Q: What does r2SCAN+rVV10 give for tetragonal Ga2MgSe4 [I-4]?
A: The energy of formation is -0.9 eV per atom.

Q: What does r2SCAN+rVV10 give for CsCuCl2 [I4/mcm]?
A: The density is 3.53 g/cm³, the energy above competing phases is 40 meV/atom and the cohesive energy is 3.36 eV/atom.

Task: estimate the DD-r2SCANH with spin-orbit coupling result for trigonal H4I3In2N [P3m1].
Answer: theoretical band gap 2.7 eV

Task: estimate the HSE result for orthorhombic ordered Cs0.75Rb0.25Te [Pmc2_1].
Answer: theoretical band gap 1.8 eV

Task: estimate the r2SCAN+D4 result for tetragonal ordered ZnSe0.5Te0.5 [P-4m2] (under biaxial strain of -1.2% in the (001) plane).
Answer: volume 25 Å³ per atom

Q: What does r2SCAN+rVV10 give for PrTiO2N [P212121]?
A: The volume is 12 Å³ per atom.

Task: estimate the r²SCAN result for monoclinic FeLiS2 [Cm].
Answer: volume 20 Å³ per atom

Task: estimate the r²SCAN result for orthorhombic Ca6Ga2Os [Immm].
Answer: largest atomic moment 0.14 μB, magnetisation 0.05 T, size of the spin polarisation at Fermi level 23 % and lead of parallel spins over the best other order 60.1 meV per magnetic atom

Q: What does optB88-vdW give for a 2D sheet of alpha-SeSn [Pnma] (number of layers: 4) (remark: doubtful)?
A: The cleavage energy is 0.4 J/m².

Task: estimate the GGA-PBEsol result for pyrite-type FeTe2 [Pa-3].
Answer: theoretical band gap 0.0 eV
In the lab, FeTe2 (Pnnm) shows a band gap of 0.92 eV (thermal gap).

Q: What does r²SCAN give for InRhV2O8 [Pmma]?
A: The volume is 13 Å³ per atom.

Task: estimate the HSE result for kesterite Cu2Se4SnZn.
Answer: theoretical band gap 0.8 eV
Experimentally, it has a band gap of 1.05 eV (kesterite, 300 K, direct).

Q: What does r²SCAN give for rhombohedral CsLiO4Y2 [R3m]?
A: The theoretical least direct gap is 3.67 eV.

Task: estimate the r2SCAN+rVV10 with independent particles and HSE06's gap, at 589 nm result for Rb2SnO2 [P212121].
Answer: birefringence at 589 nm, if that lies below the direct gap 0.107 and refractive index at 589 nm, if that lies below the direct gap 2.02

Task: estimate the r²SCAN result for triclinic BFO3Pb2 [P1].
Answer: density 7.43 g/cm³ and energy above competing phases 45 meV/atom

Task: estimate the r²SCAN result for orthorhombic AsCs3 [Pmmn].
Answer: density 4.52 g/cm³ and cohesive energy 1.63 eV/atom

Task: estimate the GGA-PBEsol result for wolframite-type O4ScTa [P2/c].
Answer: bulk modulus 184 GPa

Task: estimate the GGA-PBEsol result for tetragonal Al2MgTi [P4/mmm].
Answer: density 3.16 g/cm³ and states at Fermi level 0.36 per eV per atom

Q: What does r2SCAN+rVV10 give for tetragonal Bi2IrRhZr2 [P-4m2]?
A: The mean electron mass is 0.37 electron masses.

Q: What does WC give for the (111) surface of cuprite (Cu2O) (12.2 Å thin film) (remark: doubtful: it includes the strain energy of another functional's geometry)?
A: The surface energy is 1.2 J/m².

Task: estimate the GGA-PBE result for orthorhombic ordered W0.5Mo0.5 [Cmmm] (under biaxial strain of +1.5% in the (010) plane).
Answer: lowest optical phonon at the zone centre (negative if imaginary) 126.1 cm⁻¹

Q: What does r²SCAN give for CaAl2Se4 [I422]?
A: The theoretical Kane energy of the transition across the least direct gap is 0.04 eV.

Q: What does LDA give for zinc-blende InP [F-43m]?
A: The volume is 25 Å³ per atom.
In experiments on it, the volume is 25.27 Å³/atom (diffraction).

Task: estimate the r²SCAN result for monoclinic GeLi2O4Zn [Pc].
Answer: energy of formation -2.0 eV per atom